Calculated properties

* Na3SmMn3O3(AsO4)3 [P63/m]: r2SCAN+U volume per atom 13 Å³ per atom; vs observed: volume = 12.80 Å³/atom (293 K, diffraction)
* Hf6N [P-31m]: DFT (PBEsol) volume per atom 19 Å³ per atom
* Sn2NpLi3Se6 [C2/m, no. 12]: r2SCAN meta-GGA volume per atom 24 Å³ per atom
* V4MgO10 [P-1, no. 2]: r2SCAN+U volume per atom 12 Å³ per atom
* Pt5Ag [P4/mmm, no. 123]: r2SCAN meta-GGA volume per atom 16 Å³ per atom
* TiSi3C4 [Cm, no. 8]: r2SCAN+D3(BJ)-ATM volume per atom 11 Å³ per atom
* BiInNi2Ti2 [I-42d, no. 122]: PET-OMat-S (machine-learned potential) volume per atom 18 Å³ per atom
* CdPb2O2F2 [C2/m, no. 12]: r2SCAN+rVV10 volume per atom 17 Å³ per atom
* MoPdSi [Pnma]: r2SCAN meta-GGA volume per atom 14 Å³ per atom
* HfCu2Li2Te4 [C2/m, no. 12]: r2SCAN+rVV10 volume per atom 23 Å³ per atom
* CdH10C8O12 [P-1, no. 2]: r2SCAN+rVV10 volume per atom 9 Å³ per atom; vs observed: volume = 9.99 Å³/atom (291 K, diffraction)
* PdInAu2Sb2 [R3m, no. 160]: DFT (PBEsol) volume per atom 23 Å³ per atom
* Ni2RbF6 [Fd-3m, no. 227]: r2SCAN+U volume per atom 14 Å³ per atom
* La3TaO7 [C2221]: PBEsol0 volume per atom 15 Å³ per atom
* ZrSi2Ge3 [P3m1, no. 156]: r2SCAN meta-GGA volume per atom 24 Å³ per atom
* Cr3NiO6 [R-3, no. 148]: r2SCAN+U volume per atom 10 Å³ per atom
* CrTlCs2F6 [Fm-3m, no. 225]: r2SCAN+U volume per atom 19 Å³ per atom
* WTeO6 [P6/mmm], +1.2% biaxial strain in the (11-20) plane: PET-OMat-S (machine-learned potential) volume per atom 16 Å³ per atom
* tetragonal FeZr2: r2SCAN meta-GGA volume per atom 19 Å³ per atom; vs observed: volume = 19.01 Å³/atom (diffraction)
* RuIn3 [P42/mnm], +0.75% biaxial strain in the (110) plane: PET-MAD-S 1.6+D3(BJ) (machine-learned potential) volume per atom 22 Å³ per atom
* YTmTl2S4 [P2/m, no. 10]: r2SCAN+rVV10 volume per atom 25 Å³ per atom
* Mg4Ca2Eu3Ba3 [I4/mmm, no. 139]: DFT (PBEsol) (remark: not the ground state) volume per atom 38 Å³ per atom
* Ga3Zr [Pm-3m, no. 221]: r2SCAN meta-GGA volume per atom 17 Å³ per atom; vs observed: Ga3Zr (I4/mmm): volume = 17.21 Å³/atom (diffraction)
* Cu2Ni2Co3 [C2/m, no. 12]: r2SCAN meta-GGA volume per atom 11 Å³ per atom